When melt-quenched amorphous Zn-Ge-Si-O (cation ratio Zn:Ge:Si = 50:26:24) is calculated with r2SCAN+rVV10 (remark: a learned potential made the glass), the Cahill-Watson-Pohl minimum thermal conductivity at room temperature is 0.95 W/mK, the high-temperature minimum thermal conductivity (Cahill model) is 1.1 W/mK, the longitudinal acoustic velocity is 5.06 km/s and the S-wave velocity is 2.62 km/s. We ran SOGGA on stannite CZGeS (space group I-42m) and found that its lowest photon energy hν with α ≥ 10 μm⁻¹ is 1.579 eV, its reflectivity R(λ = 589 nm) is 27.07 %, its RI at 589 nm is 2.998, its k at 589 nm is 0.679, its RI at 193 nm is 2.473 and its k at 193 nm is 1.987. Experimentally, Cu2ZnGeS4 (I-4) has a refractive index of 2.65 (at 886 nm, variable-angle spectroscopic ellipsometry). When K<sub>9</sub>NTe<sub>3</sub> (space group Pm-3m) is calculated with PET-MAD-S 1.6 (machine-learned potential), the frequency of the lowest Γ-point optical mode (negative values denote imaginary frequencies) is 49.27 cm^-1. We ran r2SCAN on the Sr-Pd-Al compound SrPd<sub>3</sub>Al<sub>2</sub> (space group P6/mmm) and found that its interband contribution to ε<sub>2</sub> at 0.5 eV is 47, its interband contribution to ε<sub>2</sub> at 0.75 eV is 36, its interband contribution to ε<sub>2</sub> at 1 eV is 37, its interband contribution to ε<sub>2</sub> at 1.25 eV is 34, its interband contribution to ε<sub>2</sub> at 1.5 eV is 19 and its interband contribution to ε<sub>2</sub> at 2 eV is 10.